Computed values

1. MgBeSn2As4 [I-4], O on As's site: r2SCAN+rVV10 with HSE06 band edges zero phonon line (electron capture at charge 0) 0.81 eV, relaxation energy (electron capture at charge 0) 0.44 eV, mean phonon energy (electron capture at charge 0) 24 meV, lower bound on the Huang Rhys factor (electron capture at charge 0) 18.3, classical barrier to nonradiative capture (electron capture at charge 0) 0.07 eV
2. Sr3Ag2 [P4/mbm]: r2SCAN volume 34.7 Å³ per atom; vs expt.: Sr3Ag2 (R-3): volume 35.54 Å³/atom (diffraction)
3. Sr2LaYSe4 [P2/m]: r2SCAN+rVV10 permittivity at 633 nm (ε1) 1.2, permittivity at 633 nm (ε2) 2.0
4. Rb2TeF6 [I4/m]: r2SCAN distance to the next valence band 2.92 eV
5. NaSrNpCl6 [P-31c]: r2SCAN+U sizes of spin moments (with spin-orbit coupling, Np) 3.57 μB, net spin moment (with spin-orbit coupling) 3.88 μB per formula unit
6. CoFeBr6 [C2/m]: r2SCAN+U+rVV10 formation energy -0.45 eV per atom
7. In2TeO6 [P321], interstitial H, in the growth that favours it most: r2SCAN with HSE06 band edges formation energy with Fermi level in mid gap -0.80 eV
8. NiIrTeO6 [P-31c]: r2SCAN+U states at the Fermi level per eV per atom of its element (Ni 3d) 0.048, states at the Fermi level per eV per atom of its element (Ir 5d) 1.56, states at the Fermi level per eV per atom of its element (Te 5s) 0.014, states at the Fermi level per eV per atom of its element (Te 5p) 0.028, states at the Fermi level per eV per atom of its element (O 2p) 0.18
9. BiSbS3 [Pnma], S hopping between interstitial positions, path: the easiest: r2SCAN+rVV10 on a learned potential's paths migration barrier 0.63 eV
10. Cs2ZrBr4F2 [C2/m]: r2SCAN+rVV10 calculated band gap 3.35 eV
11. ScPO4 [P2/c]: PBEsol static dielectric constant 22.6
12. HgAsP [R3m], free carriers (electrons): r2SCAN + SOC (remark: The undoped crystal's own electrons and holes change the coefficient by 10 μV/K or more up to 10¹⁸ per cm³ at 600 K and up to 10¹⁹ at 900 K, and the second set's often at heavier doping and lower temperature too. Those values hang on the gap, and on giving electrons and holes the same relaxation time. r2SCAN usually makes a gap too narrow. HSE06 gives these bands a gap of 0.70 eV) Seebeck coefficient at 600 K (doping 1e+18 per cm³) -435 μV/K, Seebeck coefficient at 600 K (doping 1e+19 per cm³) -380 μV/K, Seebeck coefficient at 600 K (doping 1e+20 per cm³) -201 μV/K, Seebeck coefficient at 600 K (doping 1e+21 per cm³) -72 μV/K
13. HfGaAl [P-6m2]: PBEsol formation energy -0.37 eV per atom
14. Mg3Cr2Si3O12 [Ia-3d]: r2SCAN+U (remark: the magnetic order is undecided) largest atomic moment 2.43 μB, magnetisation 0.00 T, lead of parallel spins over the best other order -1 meV per magnetic atom
15. Ca4Sb2O [P21/m]: r2SCAN+rVV10 energy above hull 120 meV/atom, cohesive energy 4.23 eV/atom, density 3.61 g/cm³, formation energy with spin-orbit coupling -1.761 eV/atom
16. TlNpBr6 [R-3]: HSE06 calculated band gap 1.24 eV
17. 2H delafossite CuAlO2: WC electron effective mass 0.66 electron masses
18. Ag2GaAlS4 [I-4], neutral Al vacancy, Al-rich: r2SCAN formation energy 5.98 eV
19. CaLaPdCu [Amm2], Ba replacing La, 1 in 6: HSE06 (remark: doubtful: it includes the strain energy of another functional's geometry) substitution energy 0.66 eV
20. CsRbCa2Sb2 [P4mm]: BLYP shear modulus (Hill average) 8.29 GPa, Young's modulus (Hill average) 21.07 GPa, elastic constant C11 34.11 GPa, elastic constant C12 3.91 GPa, elastic constant C13 10.14 GPa
21. In2GaP3 [Pmm2], Ge replacing P (site 4 of 4), 1 in 12: PBEsol substitution energy 1.40 eV
22. Sr2AgSi [R3m]: r2SCAN+rVV10 site moments (Si) 0.06 μB
23. Si3Ni2 [Immm], on the lattice of Al3Ni2: r2SCAN mean distance to the nearest neighbour 2.389 Å, mean distance from the Si site to its first shell of neighbours 2.654 Å
24. Zr12In3Al [P4/mmm]: r2SCAN shear modulus 56.0 GPa, Young's modulus 142 GPa, Poisson ratio 0.27, density 6.94 g/cm³, hydrostatic bulk modulus 100 GPa, universal anisotropy index 0.74
25. Y2Pd4InSi3 [P-4m2]: r2SCAN (remark: metallic, and in good metals electrons carry most of the heat) bulk over shear modulus 3.17, longitudinal sound speed 5.02 km/s, transverse sound speed 2.37 km/s, mean sound speed 2.66 km/s, Debye temperature 302 K, minimum lattice thermal conductivity 0.79 W/(m K)
26. Zn5HgSe3Te3 [P3m1], at 0.5 GPa: r2SCAN lattice constant a 4.203 Å, lattice constant c 20.77 Å, density 5.995 g/cm³, mean distance to the nearest neighbour 2.525 Å, shortest distance from Hg to its first shell of neighbours 2.652 Å, longest distance from Hg to its first shell of neighbours 2.788 Å
27. Hf2ON2 [P1], Tb replacing Hf, site 1a at 0.53 0.76 0.72, in the growth that favours it most: r2SCAN with HSE06 band edges (remark: further charges may be stable) formation energy with Fermi level at valence band top (charge -1) 3.15 eV
28. In4GaAl2As7 [Cm], neutral As vacancy (site 4 of 7), 42-atom cell: LDA (remark: doubtful) net spin moment of the cell 0.001 μB, largest spin moment on one atom 0.000 μB
29. Sr8Bi3SbTe2 [Pm]: r2SCAN+rVV10 magnetic moment 0.00 μB per atom
30. VNi6Pt5 [Immm]: r2SCAN states at Fermi level with spin-orbit coupling 1.02 per eV per atom, cohesive energy with spin-orbit coupling 5.00 eV/atom
31. MgNbPt2 [P4/mmm]: PET-OMAD-S (machine-learned potential) elastic constant C44 107.3 GPa, Poisson's ratio (Hill average) 0.286, longitudinal speed of sound in a polycrystal 4.485 km/s, transverse speed of sound in a polycrystal 2.457 km/s, elastic Debye temperature 326.0 K
32. CsAg3Cl4 [Cmmm]: r2SCAN+rVV10 mean Bader charge (Cs) 0.85 e, mean Bader charge (Ag) 0.58 e, mean Bader charge (Cl) -0.65 e